## Cu2HgSiTe2Se2 (C2), (110) surface, ending in half a plane of Hg over Te and, on the other side, ending in half a plane of Hg over Se
r2SCAN+rVV10 results
mean surface excess energy per unit area: 0.50 J/m^2
mean direction-averaged surface stress (tensile positive): -0.1 N/m

## SnRb2O2 (P-1)
an optimally tuned hybrid (PBE-based, with a spin-orbit correction) results
calculated Eg,dir − Eg,fund (OT hybrid functional): 0.00 eV

## PbSe (P63mc), (10-10) surface, ending in Se over 2 Pb
r2SCAN+rVV10 results
isotropic surface stress f (tensile positive): 0.7 N/m

## Ca6P3N (R-3)
hybrid DFT (HSE06) results
calculated Eg (direct): 2.25 eV
calculated Eg (with SOC): 2.04 eV

## MnCoO4 (C2/c)
hybrid DFT (HSE06) results
calculated band gap Eg: 2.5 eV

## C5H7O2Tl (Iba2)
r2SCAN+rVV10 results
NN H–C separation: 1.08 angstrom
NN C–O separation: 1.26 angstrom
NN Tl–O separation: 2.52 angstrom

## orthorhombic platinum monosilicide (Pnma)
SCAN results
volume: 15 A^3/atom
experiment: volume = 14.95 Å³/atom (diffraction)

## alpha-VO(TeO3) (P21/c)
hybrid DFT (HSE06) results
max abs(m) in V atomic spheres: 0.75 Bohr magnetons

## SnAl2Te (I-42d)
DFT (PBEsol) results
calculated band gap Eg: 1.1 eV

## Ca5Ga2Sb6 (Pbam)
r2SCAN+rVV10 results
Vzz(Ga): 4.45 ×10²¹ V/m²
η of the EFG at Ga: 0.19
magnitude of CQ(Ga): 18.4 MHz
position of the highest-frequency peak in the gallium NQR spectrum: 9.26 MHz

## AlFe16Ti8Si7 (210) (Fm-3m), treated as non-magnetic
DFT (r2SCAN) results
E_surf: 3.3 J/m^2

## Sc2GeAs (R-3m)
DFT (r2SCAN) results
N(EF): 0.43 per eV per atom

## YZr3Rh3PtSb4 (R3m)
DFT (r2SCAN) results
enthalpy of formation: -1.2 eV/atom

## Ca3CuIrO6 (C2/c)
DFT (r2SCAN) results
spacing between the uppermost valence band and the next one of like spin: 0.12 eV

## InZn2AgS4 (I-42m), Al-on-Zn substitution, Δμ at the growth limit of lowest defect ΔHf
r2SCAN with HSE06 band edges results
formation energy E_f of the defect with charge +1 for a Fermi level at the top of the valence band: -0.98 eV
formation energy E_f of the defect with charge 0 for a Fermi level at the top of the valence band: 1.17 eV

## MgScIr2Ga2 (P-3m1)
DFT (PBEsol) results
remark: without LO-TO splitting
highest Γ-point phonon frequency: 367 cm-1